Computed values

HSE06@PBE predicts that GaP (gallium phosphide) (space group R$\bar{3}$m) has a computed band gap of 1.47 eV. In experiments on GaP (sphalerite), the band gap is 2.3 eV.

PBE predicts that B2 RuHf (space group Pm$\bar{3}$m) has a computed band gap of 0.00 eV.

HSE06@PBE predicts that CuAu-ordered Al$_{0.5}$Ga$_{0.5}$N (+2% biaxial strain in the (001) plane, other dimensions held) has a computed band gap of 3.85 eV.

r²SCAN predicts that ordered BSe$_{0.2}$S$_{0.8}$ (space group P$\bar{1}$) has a computed band gap of 2.52 eV.

rev-vdW-DF2 predicts that GeBi2In2Se7 (space group P-3m1) (remark: doubtful: the gap is so narrow that the bands may be crossed or inverted) has a computed band gap of 0.05 eV.

LDA gives a nanosheet of ordered Sn$_{0.5}$Ge$_{0.5}$Se (+1% uniaxial strain along a shortest lattice vector) (remark: doubtful: the k-points may have missed a band edge, or a crossing of bands) a computed band gap of 1.08 eV.

HSE06 gives Be$_2$MgH$_6$ (space group F222) a computed band gap of 6.13 eV.

HSE06@PBE predicts that Sn$_2$PbCaO$_6$ (space group Pmm2) (at 2.5 GPa) has a computed band gap of 2.85 eV.

HSE06 predicts that RbS (space group P3$_1$21) has a computed band gap of 3.11 eV.

PBE0@PBE gives α-aluminum fluoride (space group R$\bar{3}$c) (-1.5% biaxial strain in the (0001) plane) a computed band gap of 11.19 eV. Experimentally, unstrained AlF3 (R-3c) has a band gap of 11.0 eV (approximate value).

GW (G0W0 from PBE) gives rock-salt barium telluride (+2% biaxial strain in the (110) plane, other dimensions held) a computed band gap of 2.55 eV.

r²SCANh gives Lu2ZnHfO6 (space group Pna21) a computed band gap of 5.08 eV.

HSE06 gives BiAuNa$_2$ (space group Cmme) a computed band gap of 0.35 eV.

HSE06 gives PoI$_4$ (polonium tetraiodide) (space group C2/c) a computed band gap of 2.26 eV.

PBE predicts that Fe$_2$H (space group Pnnm) has a computed band gap of 0.00 eV.

HSE06@PBE predicts that YNbO4 (space group P2/c) (+2% biaxial strain in the (010) plane, other dimensions held) has a computed band gap of 5.36 eV. When unstrained YNbO4 (monoclinic fergusonite, C2/c) is measured, the band gap is 4.55 eV (powder, UV-vis diffuse reflectance).

r²SCAN+rVV10 predicts that ZrCl$_2$ (zirconium dichloride) (space group Pnma) has a computed band gap of 0.60 eV.

HSE06 predicts that Sr2TaSbO6 (space group R3) has a computed band gap of 4.02 eV.

HSE06 predicts that brucite MgH$_2$O$_2$ (space group P$\bar{3}$m1) (+1% uniaxial strain along [11-20], other dimensions held) has a computed band gap of 6.34 eV.

DD-r²SCANH with spin-orbit coupling predicts that KI (potassium iodide) (space group P6$_3$/mmc) has a computed band gap of 6.46 eV. As measured, KI (rocksalt, Fm-3m) has a band gap of 6.3 eV (80 K, direct, Γ15(3/2)-Γ1 interband threshold, optical absorption).

G0W0 with spin-orbit coupling predicts that TiPbGeO$_5$ (space group C2/c) has a computed band gap of 3.68 eV.

PBEsol+U predicts that AlCuAsCl (space group R3m) (+1.2% biaxial strain in the (0001) plane) has a computed band gap of 1.48 eV.

HSE06 predicts that CrO$_2$F$_2$ (chromyl fluoride) (space group P2$_1$/c) has a computed band gap of 4.21 eV.

HSE06@PBE gives ZnO (zinc oxide) (space group F$\bar{4}$3m) (-1.2% uniaxial strain along [110]) a computed band gap of 2.44 eV. Measurements on unstrained ZnO (zinc blende, F-43m) find a band gap of 3.27 eV.